Ca5B3O9F in Cm, monoclinic, -0.75% uniaxial strain along [010] | r2SCAN+D3(BJ) | mean high-frequency relative permittivity: 2.790 | mean long-wavelength refractive index: 1.670
a-SiAlON (20.9 at.% Si, 18.5 at.% Al, 43.1 at.% O and 17.6 at.% N) | r2SCAN+rVV10 (remark: a learned potential made the glass) | density (d): 2.911 g/cc | elastic modulus: 143.968 GPa | cation coordination number (mean): 4.157 | average distance between bonded atoms: 1.754 Å | ΔE_f: -2.452 eV atom⁻¹
BiCu3O2(SeO3)2Cl in Pmmn | HSE | largest magnitude of the magnetisation integrated over one Cu-centred atomic sphere: 0.75 μ_B | largest magnitude of the magnetisation integrated over one O-centred atomic sphere: 0.19 μ_B
MgZn3Si4As8 in P1, triclinic | LDA | hole effective mass (harmonic mean over directions): 0.186 m_0
Cu3TiTa3O11 in C2221 | r²SCAN | bulk modulus: 216 GPa
LiBiO3 in Pnna, orthorhombic | r²SCAN | calculated band gap: 1.28 eV [expt.: LiBiO3 (Pccn): optical gap 1.8 eV (diffuse reflectance)]
C6H2KN3O7 in P21/m, monoclinic | r2SCAN+rVV10 | bulk modulus: 23 GPa
MnCrTe3 in R-3, rhombohedral | r2SCAN+rVV10 | net spin moment: 1.41 μB per atom
MgCo4P2 in P42/mnm, tetragonal | r²SCAN | partial DOS of Co 3d states at E_F per eV and Co atom: 0.79 | partial DOS of P 3p states at E_F per eV and P atom: 0.26
AgSb3 in R-3m | GGA-PBEsol | electronic density of states near the Fermi level (within about 0.4 eV): 0.454 states/eV per atom
Sr2Nb2O7(010)/SnO2(110) heterojunction, coincidence cell 2 | r2SCAN+rVV10 with HSE06 band edges | hole barrier from Sr2Nb2O7 into SnO2: 0.630 eV | electron barrier from SnO2 into Sr2Nb2O7: 1.83 eV
Sc3P in Pnma, orthorhombic, (001) surface, terminated by P over 3 Sc | r²SCAN | work function: 3.39 eV
K4Tm3ScSe8 in R-3m | r2SCAN+rVV10 | distance between the nearest scandium and selenium atoms: 2.76 Å | distance between the nearest thulium and selenium atoms: 2.82 Å | distance between the nearest potassium and selenium atoms: 3.23 Å
a-Ge-S-As (38 at.% S and 20 at.% As, balance Ge) | r2SCAN+rVV10 (remark: a learned potential made the glass) | density (d): 3.974 g/cc | elastic modulus: 37.565 GPa | mean coordination number (MCN): 3.017 | average distance between bonded atoms: 2.376 Å | ΔE_f: -0.101 eV atom⁻¹
Ba2CuPoO6 in Fm-3m, cubic | r²SCAN | bulk modulus: 129 GPa
K3SmAs2S8 in C2/c, monoclinic, on the r2SCAN+rVV10 structure | B3LYP (remark: 4f levels left out) | calculated band gap: 3.07 eV [expt.: band gap 2.2 eV (UV/vis/NIR spectroscopy)]